- BaSn3Ge (Cm): r²SCAN plasma frequency 4.22 eV, rms Fermi velocity 7.57 ×10⁵ m/s, resistivity times mean free path 22.7 ×10⁻¹⁶ Ω m², lowest plasma frequency 2.79 eV, highest plasma frequency 4.98 eV, resistivity times mean free path along best axis 16.8 ×10⁻¹⁶ Ω m²
- InGaO3 II: r2SCANh volume 11.4 Å³ per atom; vs experiment: volume = 11.42 Å³/atom (diffraction)
- SrLaAlO4 (I4mm): HSE calculated band gap 4.56 eV
- Zr3NbCN2 (Imm2): MS-B86bl (remark: doubtful: it includes the strain energy of another functional's geometry) formation energy -1.10 eV per atom
- B2NP (P3m1): PET-OMAD-S (machine-learned potential) formation energy -0.35 eV per atom
- FeB-type HfSi, +0.5% (100) biaxial strain: HSE12s calculated band gap 0.00 eV
- O-Al-Si glass (25 at.% Al and 12.5 at.% Si, balance O), N at an interstitial site: HSE (remark: this method missed its lab check; a learned potential made the glass; HSE06 spreads holes too much in silica; often inside a band) standard deviation over sites of the vertical level above valence band (charge 0 to +1) 0.19 eV
- Sr2ZnPtO6 (I4/m): r²SCAN reflectance (450 nm) 15 %, reflectance (550 nm) 10 %, reflectance (633 nm) 13 %, reflectance (650 nm) 15 %
- RbNaNpCl6 (P-31c): r2SCAN+rVV10 site moments (Np) 2.86 μB
- NaGeBiTe3(11-20) surface (P3m1), 10.8 Å thick: r2SCAN+rVV10 surface electron affinity 3.94 eV
- film of cubic GaSb(100) on orthorhombic Sb2Se3(100): r2SCAN+rVV10 shortest distance across 2.46 Å
- GdPd2In (Fm-3m), +2% (001) biaxial strain: PBEsol+U+SOC magnetic moment 1.80 μB per atom
- Fm-3m Pt(111) on P-1 Mg2V2O7(001): r2SCAN+rVV10 (remark: this method failed a lab check: work of separation) work of separation 0.835 J/m²
- diamond (C), substitutional Mg dopant: r2SCAN with HSE06 band edges unpaired electrons (charge +1) 3, unpaired electrons (charge 0) 2, unpaired electrons (charge -1) 1, unpaired electrons (charge -2) 0.00
- Y2RuPd (Fm-3m): r²SCAN permittivity at 633 nm (ε1) -5.9, permittivity at 633 nm (ε2) 12
- O-Zr-Al glass (18.2 at.% Zr and 18.2 at.% Al, balance O), Br at an interstitial site: HSE (remark: this method missed its lab check; a learned potential made the glass; only 3 of 6 sites gave a value) standard deviation over sites of the vertical level above valence band (charge -1 to 0) 0.36 eV
- NiPd2Au (P4/mmm): r2SCAN with spin–orbit coupling magnetic anisotropy constant 1.01 MJ/m³, magnetic anisotropy energy 0.37 meV per magnetic atom
- NiPtF6 (P-31c): r2SCAN+U calculated band gap 2.66 eV
- VRh5Pt6 (Immm): r²SCAN states at the Fermi level 1.20 per eV per atom
- Ca3Pt2Ga4 (C2/m): r²SCAN colour CIELAB (L*) 78, colour CIELAB (a*) -1, colour CIELAB (b*) 0.00, colour CIELAB (C*) 1
- B11 ZrAg (P4/nmm): r²SCAN reflectance (450 nm) 60 %, reflectance (550 nm) 61 %, reflectance (633 nm) 62 %, reflectance (650 nm) 61 %
- Rb5AuO2Te (P4/mmm): r2SCAN+rVV10 shifted to the HSE06 gap refractive index at long wavelengths 1.82, electronic permittivity 3.32, refractive index at 589 nm 1.89, birefringence at long wavelengths 0.111, birefringence at 589 nm 0.151, onset of direct absorption at 1 per μm 2.86 eV
- La3InO6 (Cmc2_1), H at an interstitial site: DD-RSH-CAM transition level above valence band (+1/-1) 4.24 eV, transition level below conduction band (+1/-1) 1.20 eV
- Ti3SiO (Cmcm): r²SCAN phonon-limited resistivity at 300 K 30.0 μΩ cm